Formula	Symmetry	Functional	Average volume per atom [Å^3/atom]	experiment
YHg₂	P6/mmm	r2SCAN	24	volume 23.23 Å³/atom (diffraction)
gallium arsenate	P6₂22	r2SCAN	17	GaAsO4 (P3121): volume 13.61 Å³/atom (173 K, diffraction)
VCoIrZn	F4̄3m	r2SCAN	13	-
YPdIn6	P4/mmm	r2SCAN	25	-
CrAu₂	Fmmm	LDA	15	-
SrNiCuSi	P6₃mc	r2SCAN	19	-
SnSi₃Sb₄S₄	P1	rev-vdW-DF2	27	-
In₂AlSb₃	Cm	MACE-MPA-0 (machine-learned potential)	34	-
BaBePH	P3m1	r2SCAN	17	-
NiPd₂Sn₄	R3̄m	r2SCAN	20	-
Ag₃Zn	I4/mmm	PBEsol	16	-
Sr2Ni4Ga3Sn	P-4m2	r2SCAN	18	-